Computed values

We ran r2SCAN, at 300 K with vibrations on hexagonal Ta2N (space group P-31m, trigonal) and found that its V(300 K) from r2SCAN with phonon contributions is 13.37 Å^3/atom.
We ran r2SCAN, at 300 K with vibrations on ZnLa2BaO5 (space group I4/mcm, tetragonal) and found that its V(300 K) from r2SCAN with phonon contributions is 15.58 Å^3/atom. As measured, it has a volume of 15.38 Å³/atom (diffraction).
When PdIr2Sc4 (space group R-3m, rhombohedral) is calculated with r2SCAN, at 300 K with vibrations, the V(300 K) from r2SCAN with phonon contributions is 19.03 Å^3/atom.
We ran r2SCAN, at 300 K with vibrations on AlFe4Y (space group F-43m, cubic) and found that its V(300 K) from r2SCAN with phonon contributions is 15.18 Å^3/atom.